Simulation summary

With PBEsol, we obtain for Y3ScP4 (Pm-3m) a B0 of 93 GPa. Calculations on Co2ZnGe (P4/mmm) with r2SCAN yield an atomic volume of 11.6 Å³/atom. With r2SCAN, we obtain for La2MnScS5 (Cmc2_1) a S 3p PDOS per atom integrated over occupied states of 4.7 and an occupied S 3p band centre relative to EF of -4.62 eV. With r²SCAN+U+rVV10, we obtain for Cd3CoCl8 (R-3m) a conduction-band effective mass of 47.00 mₑ. Calculations on κ-phase Hf9W4Co with r2SCAN yield a Hf 5d partial density of states at the Fermi level per eV per Hf atom of 0.74, a W 5d partial density of states at the Fermi level per eV per W atom of 0.78 and a Co 3d partial density of states at the Fermi level per eV per Co atom of 0.64. Calculations on Al2B3N4As (Imm2) with PBEsol yield a B0 of 225 GPa. Calculations on MnCu3 (Pmmn) with r2SCAN yield an unscreened plasma frequency of 6.62 eV, an rms Fermi velocity ⟨v_F²⟩^(1/2) of 7.62 ×10⁵ m/s, a ρ·λ of 9.60 ×10⁻¹⁶ Ω m², a lowest plasma frequency ωp of 6.21 eV, a largest intraband plasma frequency of 7.19 eV and an electrical resistivity times electron mean free path (ρ·λ) for transport along the best axis of 8.46 ×10⁻¹⁶ Ω m². Calculations on NiCuSn4 (P4/mmm) with r2SCAN yield an interband contribution to ε2 at 0.5 eV of 68, an interband contribution to ε2 at 0.75 eV of 35, an interband contribution to ε2 at 1 eV of 29, an interband contribution to ε2 at 1.25 eV of 33, an interband contribution to ε2 at 1.5 eV of 48 and an interband contribution to ε2 at 2 eV of 26. With r2SCAN, we obtain for AuCm3O6 (P-1) an E above hull of 0.0 meV per atom, a cohesive energy of 5.93 eV atom⁻¹, a mass per unit volume of 11.63 g cm⁻³, a net magnetic moment of 0.00 μB per formula unit and a spin-orbit-corrected formation energy per atom of -2.738 eV atom⁻¹. Calculations on ZrMoC2 (P6_3/mmc) with LDA yield a mean density of states in a window of roughly ±0.2 eV centred on EF of 0.038 states/eV per atom. Calculations on alpha-ThSi2-type lanthanum disilicide (I4_1/amd) with LDA yield a mean density of states in a window of roughly ±0.4 eV centred on EF of 0.535 states/eV per atom. Calculations on Ti3Mg2 (R-3m) (-2.4% biaxial strain in the (0001) plane) with PBEsol yield a mean density of states in a window of roughly ±0.2 eV centred on EF of 1.257 states/eV per atom, a spin polarization near the Fermi level of 1.71 %, a largest on-site spin moment of 0.751 μB, a strain energy per atom of 10.32 meV per atom and a mean in-plane stress (negative in compression) of -3.945 GPa. Calculations on MgCdZn2Te2S2 (P2) with PBEsol (remark: doubtful) yield a low-frequency dielectric constant of 10.3. With r2SCAN, we obtain for beta-sodium bisulphate a dimensionless Fröhlich coupling strength for electrons of 3.25, an electron polaron binding energy Ep of 176 meV, a polaron effective mass m*p (electron) of 1.1 mₑ and an effective LO phonon energy ħω_LO of 52 meV. Calculations on Sr2La4Sb3O2 (I4/mmm) with r²SCAN+rVV10 yield a Sr 4d partial density of states at the Fermi level per eV per Sr atom of 0.044, a La 5d partial density of states at the Fermi level per eV per La atom of 0.54, a La 4f partial density of states at the Fermi level per eV per La atom of 0.062, a Sb 5s partial density of states at the Fermi level per eV per Sb atom of 0.001, a Sb 5p partial density of states at the Fermi level per eV per Sb atom of 0.027 and an O 2p partial density of states at the Fermi level per eV per O atom of 0.018. Calculations on interstitial N in AlN (P42/mnm) with r²SCAN with HSE06 band edges yield a (3-/-) defect level above the top of the valence band of 4.76 eV and a (3-/-) defect level below the bottom of the conduction band of 0.44 eV. Calculations on the (151) Ba4In2O7 surface (Cmcm) (terminated by a half-occupied layer of Ba, with InO2 beneath) with r²SCAN+rVV10 yield a calculated Eg(surface) of 1.00 eV. With r²SCAN shifted to the HSE06 gap, we obtain for RbCaGaF6 (Imma) a direct-transition absorption onset at α = 1 × 10⁴ cm⁻¹ of 8.59 eV, a calculated optical absorption onset relative to Eg of 0.31 eV, a direct-transition absorption onset at α = 10 × 10⁴ cm⁻¹ of 9.28 eV, an α_direct at λ = 589 nm of 0.00 per μm and a maximum theoretical PV efficiency for a 0.5-micrometer-thick absorber (direct absorption only) of 0.0 %. Calculations on Pt5Se4 (P21/c) with optB86b-vdW yield a unit-cell edge length a of 6.641 Å, a lattice parameter b of 4.651 Å, a lattice constant c of 11.227 Å and a β angle of 101.42 °. Measurements on it find a = 6.577, b = 4.61, c = 11.122 Å (X-ray diffraction, on the paper's own axes). With r2SCAN, we obtain for lithium niobate-type magnesium titanium trioxide a mean coefficient of linear thermal expansion at 100 K of 2.2 ×10⁻⁶ K⁻¹, a mean coefficient of linear thermal expansion at 200 K of 5.9 ×10⁻⁶ K⁻¹, a mean coefficient of linear thermal expansion at 300 K of 7.8 ×10⁻⁶ K⁻¹, a mean coefficient of linear thermal expansion at 400 K of 8.8 ×10⁻⁶ K⁻¹, a mean coefficient of linear thermal expansion at 500 K of 9.3 ×10⁻⁶ K⁻¹ and a mean coefficient of linear thermal expansion at 700 K of 9.7 ×10⁻⁶ K⁻¹. Experiment gives MgTiO3 (R-3) a linear thermal expansion coefficient of 9.2 10⁻⁶/K (313 to 673 K, commercial dielectric ceramic grade). With PBEsol, we obtain for the (11-20) Ta2TiSiC4 surface (P3m1) (6.5 Å thick) a γ_surf of 2.15 J m-2. With r2SCAN, we obtain for copper indium disulfide (R3m) a Cu 3d partial density of states at the Fermi level per eV per Cu atom of 0.15, an In 5s partial density of states at the Fermi level per eV per In atom of 0.025, an In 5p partial density of states at the Fermi level per eV per In atom of 0.009 and a S 3p partial density of states at the Fermi level per eV per S atom of 0.076. Calculations on Mn2Pt3Pd3 (P1) (on the lattice of Mn2Pt3Ni3) with PBEsol yield a magnetic moment per atom of 0.00 μ_B/atom. With r2SCAN, we obtain for a substitutional zinc impurity at the cobalt site (Zn_Co) in ZrCo2BSi (I4mm) (substituted fraction x = 1/10) an energy of substitution of 1.33 eV. With r2SCAN, we obtain for Ca2Ni6GeC (R-3m) a Ca 3d partial density of states at the Fermi level per eV per Ca atom of 0.15, a Ni 3d partial density of states at the Fermi level per eV per Ni atom of 0.44, a Ge 4s partial density of states at the Fermi level per eV per Ge atom of 0.008, a Ge 4p partial density of states at the Fermi level per eV per Ge atom of 0.44 and a C 2p partial density of states at the Fermi level per eV per C atom of 0.15. With r2SCAN, we obtain for TiSn2O4 (P4_2/mbc) a hole effective mass in the ab plane of 1.0 mₑ and an effective mass of holes in the c direction of 1.5 mₑ. With r²SCAN+rVV10, we obtain for K5PaTe5 (C2/m) a K 3p PDOS per atom integrated over occupied states of 6.0, a VBM-referenced center of mass of the occupied K 3p partial DOS of -13.55 eV, a Pa 6d PDOS per atom integrated over occupied states of 2.8, a Pa 5f PDOS per atom integrated over occupied states of 1.7, a VBM-referenced center of mass of the occupied Pa 5f partial DOS of -0.62 eV and a Te 5s PDOS per atom integrated over occupied states of 1.7. Calculations on a neutral O vacancy in Y2O2(CN2) (P-3m1) (O-rich) with r2SCAN yield an energy of formation of 6.95 eV. Calculations on YPtSn3 (Cmmm) with r2SCAN yield an average Bader volume per Y atom of 18.3 Å3, an average Bader volume per Pt atom of 26.7 Å3 and an average Bader volume per Sn atom of 26.4 Å3. Calculations on chalcopyrite NaPN2 (I-42d) with r2SCAN yield a calculated bandgap energy of 5.30 eV. With r2SCAN, we obtain for Ca2(CN2)F2 (P-3m1) a C–N nearest-neighbor distance of 1.23 Å and a Ca–F nearest-neighbor distance of 2.32 Å. With r²SCAN+rVV10, we obtain for Ge2SiAs3 (C2/m) a Ge 4s PDOS per atom integrated over occupied states of 1.3, a VBM-referenced center of mass of the occupied Ge 4s partial DOS of -9.35 eV, a Ge 4p PDOS per atom integrated over occupied states of 2.5, a Si 3p PDOS per atom integrated over occupied states of 2.5, an As 4s PDOS per atom integrated over occupied states of 1.7 and a VBM-referenced center of mass of the occupied As 4s partial DOS of -10.68 eV.